First-principles data

In the lab, Ni2InSbO6 (R3) shows a Curie-Weiss temperature of -184 K (from the magnetic susceptibility, on a powder). When Ni$_2$InSbO$_6$ in R3, #146 is calculated with r²SCAN+U, the Curie temperature T$_C$ is 57 K, the T$_{MFA}$ is 83 K, the T$_{CW}$ is -88 K and the width of the magnon spectrum is 22 meV.
We ran r²SCAN+U+rVV10 on CrBr2Cl in C2/m and found that its Curie temperature T$_C$ is 38 K, its T$_{MFA}$ is 76 K, its T$_{CW}$ is 76 K, its width of the magnon spectrum is 23 meV, its D$_{sw}$ is 19 meV Å² and its exchange stiffness is 0.23 pJ/m.